Calculated properties

At the HSE06 hybrid DFT level, Nb3Ru4Sn in R-3m shows a theoretical band gap E_g of 0.00 eV.
According to r2SCAN meta-GGA, YMg5Zn14O(OH)20F19 in P1, #1 has a theoretical band gap E_g of 3.82 eV.
At the r2SCAN+rVV10 level, Cs3Y2ScSe6 in C2/m, #12 shows a theoretical band gap E_g of 1.95 eV.
According to HSE06 hybrid DFT, Mn2Fe3Ni2 in I4mm, #107 ((110) biaxial strain, ε_∥ = -3%, ε_⊥ = 0) has a theoretical band gap E_g of 0.00 eV.
According to evGW@r2SCAN, YScN2 in P4/mmm, #123 (superlattice with 1/1 periodicity) has a theoretical band gap E_g of 0.91 eV.
At the B1WC level, Rb4HCl2Br in P2/m (-0.5% uniaxial strain along [100]) shows a theoretical band gap E_g of 4.63 eV.
At the GLLB-SC level, CaInAlSe4 in I-4, #82 shows a theoretical band gap E_g of 4.27 eV.
According to HSE06 hybrid DFT, In5AlSb6 in Pmm2, #25 has a theoretical band gap E_g of 0.56 eV.
At the r2SCAN meta-GGA level, TcFe14Co in Cmmm shows a theoretical band gap E_g of 0.00 eV.
According to HSE06 hybrid DFT, InAlSe2 in P-1, #2 has a theoretical band gap E_g of 0.90 eV.
At the HSE06 hybrid DFT level, nickel diselenide in P-3m1, #164 shows a theoretical band gap E_g of 0.00 eV.
According to r2SCAN+rVV10, BiSbSe2Te in P21/m, #11 (P = 1 GPa) has a theoretical band gap E_g of 0.58 eV. Measurements on BiSbSe2Te (tetradymite solid solution, R-3m) at ambient pressure find a band gap of 0.3 eV (77 K, scanning tunneling spectroscopy).
According to r2SCAN+rVV10, InGa4Te7 in Pmn21, #31 has a theoretical band gap E_g of 0.21 eV.
According to r2SCAN meta-GGA, Sr2ZnRuO5 in Cmc21, #36 has a theoretical band gap E_g of 1.04 eV.
According to DFT (PBEsol), InGa2Al3As6 in P3m1, #156 (+4.5% (0001) biaxial strain) (remark: doubtful: the gap is so narrow that the bands may be crossed or inverted) has a theoretical band gap E_g of 0.09 eV.
At the r2SCAN meta-GGA level, Pr3TmO6 in R-3 (remark: 4f levels left out) shows a theoretical band gap E_g of 4.52 eV.
According to r2SCAN meta-GGA, V3Cr3Sb2 in R32, #155 (in the V3Mo3Sb2 lattice) (remark: doubtful) has a theoretical band gap E_g of 0.00 eV.
According to r2SCAN meta-GGA, HfNb2Mo in Immm, #71 has a theoretical band gap E_g of 0.00 eV.
According to r2SCAN+rVV10, ThAl4Si2 in Cmmm, #65 has a theoretical band gap E_g of 0.00 eV.
At the r2SCAN meta-GGA level, Re8OsPt in P21/m, #11 shows a theoretical band gap E_g of 0.00 eV.
According to HSE06 hybrid DFT, K4MgPu3O12 in Im-3m, #229 has a theoretical band gap E_g of 2.11 eV.
According to r2SCAN meta-GGA, Rh6CuAl5 in Cmmm has a theoretical band gap E_g of 0.00 eV.
At the r2SCAN+rVV10 level, Tl10Hg3Cl16 in I4/m, #87 shows a theoretical band gap E_g of 2.70 eV.
At the r2SCAN meta-GGA level, K2BaCeF8 in I-4m2, #119 shows a theoretical band gap E_g of 3.07 eV.